According to PBEsol+D3(BJ), ordered In0.5Ga0.5P (space group P3m1) (1.5 GPa) has a theoretical band gap of 0.8 eV. In experiments on In0.5Ga0.5P (alloy, F-43m) at ambient pressure, the band gap is 1.9 eV (295 K).
At the GW (G0W0@HSE06) level, Pb2HfSnO6 (space group Fm-3m) shows a theoretical band gap of 3.5 eV.
At the HSE06 level, CsLaTeS (space group R3m) shows a theoretical band gap of 2.3 eV.
At the HSE06 level, RuIn3 (space group P42/mnm) (+3.6% [001]/[110] shear strain) shows a theoretical band gap of 0.5 eV.
At the HSE06 level, LaTiN2 (space group P4/nmm) shows a theoretical band gap of 0.0 eV.
At the HSE06 level, Ba2Tb2Co4O11 (space group P2) (remark: 4f levels left out) shows a theoretical band gap of 0.0 eV.
According to r2SCAN, IrPd4Cu9Ga2 (space group Cmmm) has a theoretical band gap of 0.0 eV.
According to HSE06, BaAl2Te4 (space group P4/nbm) has a theoretical band gap of 2.3 eV.
According to PBEsol, RbBe2BO3F2 (space group R32) (lattice fixed to that of KBe2BO3F2) has a theoretical band gap of 6.4 eV. As measured, unstrained RbBe2BO3F2 (R32) has an optical gap of 8.18 eV (UV absorption edge).
At the r2SCAN+U level, Mn6O11F (space group C2) shows a theoretical band gap of 0.0 eV.
At the HSE06 level, Y2SnSe4 (space group C2/m) shows a theoretical band gap of 1.2 eV.
At the HSE06 level, Zn2OS (space group I-42d) shows a theoretical band gap of 2.6 eV. When ZnO0.5S0.5 (alloy) is measured, the band gap is 2.6 eV (film).
At the r2SCAN level, Heusler ScPt2Al shows a theoretical band gap of 0.0 eV.
At the OFR2 level, YAuNiGe2 (space group I-4m2) (lattice fixed to that of YCuNiGe2) shows a theoretical band gap of 0.0 eV.
At the HSE06 level, AgCuHgGeS4 (space group I-4) (-1% strain applied along the [100] axis) shows a theoretical band gap of 1.2 eV.
At the HSE06 level, Rb2ThPbSeS3 (space group Pm) shows a theoretical band gap of 2.6 eV.
According to HSE06, NiRh2Pt (space group I4/mmm) has a theoretical band gap of 0.0 eV.
According to r2SCAN+U, Ca2LaMn4AmO12 (space group Pm) has a theoretical band gap of 0.0 eV.
According to r2SCAN+rVV10, K3Tb3PaS8 (space group R-3m) (remark: 4f levels left out) has a theoretical band gap of 0.5 eV.
According to HSE06, Cs2Ni2PdS4 (space group Fmmm) has a theoretical band gap of 2.3 eV.
At the r2SCAN+rVV10 level, FrPt2Se3 (space group R-3m) shows a theoretical band gap of 1.2 eV.
At the HSE06 level, ZrMoWO8 (space group Cm) (6 GPa) shows a theoretical band gap of 4.5 eV.
At the PBEsol level, TlHgCl3 (space group Pnma) shows a theoretical band gap of 2.5 eV. As measured, TlHgCl3 (Pnma) has a band gap of 2.74 eV (single crystal, 292 K, optical absorption edge).
According to HSE06, K3CdMn2F9 (space group P-3m1) has a theoretical band gap of 4.2 eV.
According to HSE06, Cs2SrU3S8 (space group R3m) has a theoretical band gap of 2.4 eV.
At the HSE06 level, C16H15N3O5 (space group P-1) shows a theoretical band gap of 2.6 eV.
According to HSE06, Ba2ScNpS6 (space group P21/c) has a theoretical band gap of 1.5 eV.
According to r2SCAN, Pt12Zn3Ge (space group P4/mmm) has a theoretical band gap of 0.0 eV.
At the r2SCAN+rVV10 level, Pt4InBi12 (space group Im-3) shows a theoretical band gap of 0.0 eV.
According to HSE06, In4AlP4As (space group Imm2) has a theoretical band gap of 1.5 eV.
At the r2SCAN+U level, GeMoO4 (space group I41md) shows a theoretical band gap of 0.4 eV.
At the HSE06 level, FrFePO4·6H2O (space group Imm2) shows a theoretical band gap of 3.6 eV.